According to evGW0@PBEsol, HfSn2PtS8 in P3m1 has a calculated smallest direct gap of 2.253 eV and a median energy of the optical transitions of 5.462 eV.

According to sX-LDA, cubic calcium fluoride in Fm-3m has a calculated smallest direct gap of 9.630 eV. Experiment gives it a smallest direct gap of 12.1 eV (far-UV reflectance).

At the HSE06+D3 level, monoclinic silicon monotelluride in C2 (-0.5% uniaxial strain along [100]) shows a calculated smallest direct gap of 1.193 eV, an energy relative to the unstrained cell of 0.070 meV/atom and a uniaxial stress, positive in tension of -0.143 GPa.

At the HSE12s level, monoclinic LuTaSe4 in P2/c shows a calculated smallest direct gap of 1.206 eV.

According to r²SCANh, tetragonal Pb2HfO4 in P42/mbc (on the lattice of Sn2HfO4) has a calculated smallest direct gap of 3.219 eV.

According to HSE06, monoclinic K4CuAgSbBi in Cm has a calculated smallest direct gap of 1.822 eV.

According to HSE06, rhombohedral TlInF6 in R-3 has a calculated smallest direct gap of 4.557 eV, a shear modulus (Hill average) of 17.17 GPa, a Young's modulus (Hill average) of 36.58 GPa, an elastic constant C11 of 32.87 GPa, an elastic constant C12 of -10.01 GPa and an elastic constant C13 of 14.65 GPa.

At the r2SCAN level, trigonal In3GaAl2N6 in P3m1 shows a calculated smallest direct gap of 0.837 eV.

At the HSE06 level, In2Al2N3P in Cm (+1.5% uniaxial strain along [001], other dimensions held) shows a calculated smallest direct gap of 0.481 eV, an energy relative to the unstrained cell of 2.366 meV/atom and a uniaxial stress, positive in tension of 3.400 GPa.

At the EV93 level, tetragonal LiYS2 in I-42d shows a calculated smallest direct gap of 3.634 eV.

According to B1WC, CsRbOsO2F4 in Cm (-1.5% biaxial strain in the (001) plane) has a calculated smallest direct gap of 2.911 eV.

At the LDA level, the (100) surface of K2CaSn2S4 in C2/m (19.5 Å film) shows a calculated smallest direct gap of 1.125 eV.